Simulation summary

At the r²SCAN level, monoclinic Hf₂Mn₂Si₂C (space group C2/m, no. 12) shows an average volume per atom of 13.8 Å³ per atom. According to r²SCAN, monoclinic MgIrP (space group P2₁/c, no. 14) has an average volume per atom of 15.5 Å³ per atom. According to r2SCAN+rVV10, Zr₂InN MAX phase has an average volume per atom of 17.3 Å³ per atom. At the HSE06 level, tetragonal ordered Hf₀.₅Zr₀.₅RuAs (space group P4̄m2, no. 115) shows an average volume per atom of 18.4 Å³ per atom. According to r²SCAN, orthorhombic CdZnGe (space group Cmcm, no. 63) (remark: doubtful: it relaxed to a cell whose proportions differ from the given one's by over 8%) has an average volume per atom of 21.0 Å³ per atom. Experiment gives unstrained HfRu (Pm-3m) a volume of 16.77 Å³/atom (diffraction). According to r²SCAN, B2 HfRu (space group Pm3̄m, no. 221) (under uniaxial strain of +3% in the [111] direction) has an average volume per atom of 17.0 Å³ per atom. According to r²SCAN, Co5ZnAl4 (space group P4/mmm) has an average volume per atom of 11.4 Å³ per atom. At the BLYP level, orthorhombic InAl₂NAs₂ (space group Imm2, no. 44) ((100) biaxial strain, ε = -0.75%) shows an average volume per atom of 21.2 Å³ per atom. According to PBEsol+D3(BJ), Mg2Zn2S2SeTe (space group Pm) has an average volume per atom of 23.3 Å³ per atom. Experimentally, TaN (P63/mmc) has a volume of 9.89 Å³/atom (diffraction). At the PET-OMat-S (machine-learned potential) level, TaN (space group P63/mmc) shows an average volume per atom of 10.7 Å³ per atom. At the r2SCAN+U level, trigonal Ba₃Al₂PuO₈ (space group P3̄m1, no. 164) shows an average volume per atom of 16.1 Å³ per atom. According to GGA-PBEsol, LaIr3Ni2 (space group P6/mmm) has an average volume per atom of 15.9 Å³ per atom. At the r²SCAN level, tetragonal Pd₇Ge₂Bi (space group I4/mmm, no. 139) shows an average volume per atom of 16.7 Å³ per atom. According to HSE06, Ba4C2N4Br2ICl (space group P1) has an average volume per atom of 27.4 Å³ per atom. In experiments on Mo3S4 (R-3), the volume is 18.99 Å³/atom (diffraction). According to GGA-PBEsol, Chevrel-phase Mo₃S₄ has an average volume per atom of 18.7 Å³ per atom. According to r²SCAN, hexagonal Ac₅TlAl₅ (space group P6̄m2, no. 187) has an average volume per atom of 29.4 Å³ per atom. According to MACE-MPA-0 (machine-learned potential), tetragonal ordered K₀.₅Na₀.₅TlCl₄ (space group I4̄, no. 82) has an average volume per atom of 31.2 Å³ per atom. At the rVV10 level, triclinic TaNbTiSnS₈ (space group P1̄, no. 2) shows an average volume per atom of 21.5 Å³ per atom. According to r²SCAN, Mg3Ag8 (space group C2/m) has an average volume per atom of 17.5 Å³ per atom. According to r²SCAN, hexagonal Sc₂Co₃Ni (space group P6₃/mmc, no. 194) has an average volume per atom of 13.7 Å³ per atom. At the r²SCAN level, tetragonal Ba₃Sn₂ (space group P4₃2₁2, no. 96) shows an average volume per atom of 40.2 Å³ per atom. At the r2SCAN+rVV10 level, monoclinic C₁₄H₁₀N₂O₄W (space group C2/c, no. 15) shows an average volume per atom of 10.9 Å³ per atom. According to rVV10, monoclinic ordered SrPb₂I₅.₅Br₀.₅ (space group Pm, no. 6) has an average volume per atom of 42.8 Å³ per atom. Experimentally, GeO2 (P42/mnm) has a volume of 9.22 Å³/atom (diffraction). According to GGA-PBEsol, GeO2 (space group Pna21) (remark: doubtful: two programs disagree under PBEsol) has an average volume per atom of 15.6 Å³ per atom.